HSE06 hybrid DFT gives Hf₂NbO₆ (P2₁/c) a volume of 11.6 Å³ per atom.
r2SCAN meta-GGA gives LiAgSe (Pmn2₁) a volume of 20.1 Å³ per atom.
PET-OMat-S (machine-learned potential) gives SbAl3N4 (Cm) a volume of 14.6 Å³ per atom.
r2SCAN meta-GGA predicts that CoNi₂Se (P4/nmm) has a volume of 14.5 Å³ per atom.
r2SCAN meta-GGA predicts that VFeSb (F-43m) has a volume of 16.7 Å³ per atom.
r2SCAN meta-GGA gives NaSr₅Mn₆O₁₈ (P6₃) a volume of 11.5 Å³ per atom.
r2SCAN meta-GGA gives ordered Sr₀.₂₅Ca₀.₇₅Pt₂ (R3m) a volume of 19.0 Å³ per atom.
r2SCAN+rVV10 gives YBi (P6₃/mmc) a volume of 32.0 Å³ per atom.
r2SCAN+U predicts that Ca2NiAtO6 (P21/c) has a volume of 12.5 Å³ per atom.
DFT (PBEsol) gives Mn₅C₂ (C2/c) a volume of 8.7 Å³ per atom. In the lab, it shows a volume of 9.66 Å³/atom (298 K, diffraction).
r2SCAN+rVV10 predicts that Sb2S3 (P-3m1) has a volume of 24.6 Å³ per atom. As measured, Sb2S3 (Pnma) has a volume of 24.38 Å³/atom (293 K, diffraction).
r2SCAN+U gives Ca3Co3(AsO4)4 (P21/c) a volume of 13.4 Å³ per atom.